DFT results

## TaNi2Te2 (space group Pnma)
r²SCAN results
heat of formation: -0.4 eV/atom

## Hf2CoSi2 (hafnium cobalt silicide) (space group C2/m, No. 12), Bi_Si center (next to 3 Co, 5 Hf and 1 Si), 1 in every 12 substituted
SG4 results
density of states within about 0.4 eV of the Fermi energy: 0.579 states/eV per atom

## CsAgBaCl4 (cesium silver barium chloride) (space group P21/m, No. 11)
r2SCAN+rVV10 shifted to the HSE06 gap results
index of refraction along b at a wavelength of 589 nm: 1.73
refractive index at 589 nm for light polarized at 51° to a: 1.76
refractive index at 589 nm at 31° to the c axis: 1.78

## ZnBeO2 (zinc beryllium oxide) (space group P41212, No. 92)
r²SCAN results
bulk modulus B0: 169 GPa

## TaAu5 intermetallic (space group P4/mmm, No. 123)
r²SCAN results
stiffness coefficient c11: 205 GPa
stiffness coefficient c12: 143 GPa
stiffness coefficient c13: 153 GPa
stiffness coefficient c33: 189 GPa
stiffness coefficient c44: 43.4 GPa
stiffness coefficient c66: 27.0 GPa

## K2B12F12·2H2O (space group P21/c)
r2SCAN + spin-orbit coupling results
spin-splitting energy ΔE (VB): 0.00 meV
valence-band spin-splitting strength αv: 0.00 eV Å
magnitude of the conduction-band spin splitting: 0.00 meV
spin-splitting parameter α of the conduction band: 0.00 eV Å

## a-Y–Hf–O (18.2 at.% Y, 18.2 at.% Hf and 63.6 at.% O)
r2SCAN+rVV10 results
remark: a learned potential made the glass
density: 7.30 g/cm^3

## C2H6N8O3Pb (space group P21/c, No. 14)
r2SCAN+rVV10 results
stiffness coefficient c44: 14.5 GPa
stiffness coefficient c55: 15.5 GPa
stiffness coefficient c66: 5.9 GPa
stiffness coefficient c15: -4.3 GPa
stiffness coefficient c25: -11.5 GPa
stiffness coefficient c35: -21.5 GPa

## Ta3Nb4 intermetallic (space group I4/mmm, No. 139), -0.75% (110) biaxial strain
r²SCAN results
a: 3.309 Å
c-axis lattice parameter: 22.92 Å
density: 12.10 g/cm^3
mean nearest-neighbour distance: 2.836 Å
shortest Nb–neighbor distance in the first coordination shell: 2.829 Å
first-shell Nb bond distance (max.): 2.878 Å

## pyrite-type CuS2
r²SCAN results
magnetization M: 0.0 μ_B/atom

## RbPuSnCl6 (rubidium plutonium tin chloride) (space group P312, No. 149)
r2SCAN+rVV10 results
convex hull distance ΔE_hull: 74 meV per atom
cohesive energy (E_coh): 3.76 eV/atom
density: 3.59 g/cm^3
formation energy E_f calculated with spin–orbit coupling (SOC): -1.977 eV/atom

## BaSbSe2F (space group P-1, No. 2)
r2SCAN + spin-orbit coupling results
remark: The undoped crystal's own electrons and holes change the coefficient by 10 μV/K or more up to 10¹⁸ per cm³ at 900 K, and the second set's often at heavier doping and lower temperature too. Those values hang on the gap, and on giving electrons and holes the same relaxation time. r2SCAN usually makes a gap too narrow. HSE06 gives these bands a gap of 1.77 eV
Seebeck coefficient along the maximum-conductivity direction at zero doping and T = 900 K: -723 μV K⁻¹
S (undoped, second-best conducting axis, 900 K): -510 μV K⁻¹

## HfO2 (hafnium oxide) (space group Pca21, No. 29), nearest-neighbor Sc_Hf–Mg_Hf pair
HSE06 results
remark: the host may rearrange around Mg_Hf–Sc_Hf(+1)
ε(+/0) − Ev: 0.49 eV
donor ionization energy (+/0): 5.59 eV

## BiSiF7 (space group P21)
r²SCAN results
stiffness coefficient c44: 25.7 GPa
stiffness coefficient c55: 33.8 GPa
stiffness coefficient c66: 65.4 GPa
stiffness coefficient c15: 11.0 GPa
stiffness coefficient c25: 8.7 GPa
stiffness coefficient c35: -6.8 GPa

## Hf-terminated HfB2(0001) covered by Cr(110)
r2SCAN+rVV10 results
W_sep: 4.86 J/m^2
work of adhesion (limited to the metal's work of cohesion): 4.86 J/m^2
equilibrium contact angle: 57 deg
interfacial separation: 2.50 Å

## HfCrAs (hafnium chromium arsenide) (space group P31m, No. 157), Mo_Cr center, 1 in every 9 substituted
HSE06 results
density of states within about 0.4 eV of the Fermi energy: 0.405 states/eV per atom

## NbCo4In intermetallic (space group F-43m, No. 216)
r²SCAN results
spectral position of the reflectivity minimum: 520 nm
reflectance R(λ_dip): 50 %

## Cu2SiTe3 (space group Cc, No. 9)
Boltzmann equation in r2SCAN+rVV10 results
ratio of maximum to minimum directional lattice thermal conductivity at 300 K from the Boltzmann transport equation with the r2SCAN functional: 1.07
lowest principal lattice thermal conductivity at 300 K from the phonon Boltzmann equation with r2SCAN force constants: 6.76 W/m-K
⟨Γ/ω⟩ (phonon BTE, r2SCAN, 300 K): 1.22 %
κl,avg (300 K, phonon BTE, r2SCAN): 6.95 W/m-K
r²SCAN+rVV10 κl,avg at T = 300 K and grain size d = 20 nm: 1.67 W/m-K

## CaLa2HfO6 (calcium lanthanum hafnium oxide) (space group R-3, No. 148)
LDA results
computed Eg (direct): 4.357 eV

## (100) ottemannite Sn2S3 surface, terminated by Sn (out of SnS), with S (out of SnS), S, Sn (out of SnS), S (out of SnS) and SnS beneath, from the bulk band edges
HSE06 results
surface ionisation energy: 5.0 eV
lab value: Sn2S3 (Pnma): surface ionisation energy = 4.66 eV (single crystal, XPS valence band edge and secondary electron cutoff)

## Ti2MoMn intermetallic (space group Fm-3m, No. 225)
PBEsol results
largest atom-resolved magnetic moment: 1.35 μB
μ0M: 0.00 T
Fermi-level spin polarization magnitude: 0.00 %
energy of the lowest non-ferromagnetic order relative to the ferromagnetic state: -18 meV per magnetic atom

## 2H-NbSe2 (space group P63/mmc)
r2SCAN+rVV10 results
reflectance at 450 nm: 41 %
reflectance at 550 nm: 35 %
reflectance at 633 nm: 32 %
reflectance at 650 nm: 32 %

## SrV2O6 (strontium vanadium oxide) (space group P-31m, No. 162), free holes
HSE06 + spin-orbit coupling results
thermoelectric power at 600 K and a carrier density of 1e+18 cm⁻³: 799 μV K⁻¹
thermoelectric power at 600 K and a carrier density of 1e+19 cm⁻³: 601 μV K⁻¹
thermoelectric power at 600 K and a carrier density of 1e+20 cm⁻³: 405 μV K⁻¹
thermoelectric power at 600 K and a carrier density of 1e+21 cm⁻³: 221 μV K⁻¹

## CsAg3S2 (space group C2/m)
r²SCAN results
pressure derivative of the band gap: 18.3 meV/GPa
computed hydrostatic deformation potential of the gap (dE_g/dlnV): -0.65 eV
computed direct band gap deformation potential ∂Eg,dir/∂ln V: -0.23 eV
bulk modulus (K): 35.4 GPa

## Rb2InP (rubidium indium phosphide) (space group Amm2, No. 38)
r2SCAN+rVV10 shifted to the HSE06 gap results
refractive index na at 589 nm: 3.06
index of refraction along b at a wavelength of 589 nm: 2.21
refractive index for 589 nm light polarised parallel to the c-axis: 2.59

## Zr5VC6 (space group P-3m1), on the lattice of Ta5VC6
r²SCAN results
mean nearest-neighbour distance: 2.198 Å
avg. NN distance at the Zr site (6 neighbors): 2.233 Å

## FeRh2Pt (space group I-4m2)
r²SCAN results
bulk resistivity times mean free path along the axis where the product is largest: 9.98 ×10⁻¹⁶ Ω m²
degree of transport spin polarisation: 5 %

## TlCl3 (thallium chloride) (space group C2/m, No. 12)
r2SCAN+rVV10 results
avg. Bader charge (Tl): 1.39 e
avg. Bader charge (Cl): -0.46 e

## double perovskite Sr2CuTeO6, at 300 kelvin
r²SCAN results
median MFP of heat-carrying phonons: 11 nm
median group velocity of heat-carrying phonons: 2.6 km s⁻¹
median τ of heat-carrying phonons: 4.1 ps

## C14H12Cl6Si2 (space group P-1, No. 2), +0.5% (001) biaxial strain
rVV10 results
electron effective mass m*: 2.15 mₑ

## Ca2YAgS4 (space group P2/m)
r²SCAN results
average self-force constant of Ag: 12 N/m
average self-force constant of Ca: 90 N/m
average self-force constant of Y: 120 N/m
average self-force constant of S: 93 N/m

## Hf2Zr2Al3 intermetallic (space group P6/mmm, No. 191)
r²SCAN results
first-neighbor distance r(Hf–Hf): 2.63 Å
first-neighbor distance r(Al–Al): 2.69 Å
first-neighbor distance r(Zr–Zr): 3.11 Å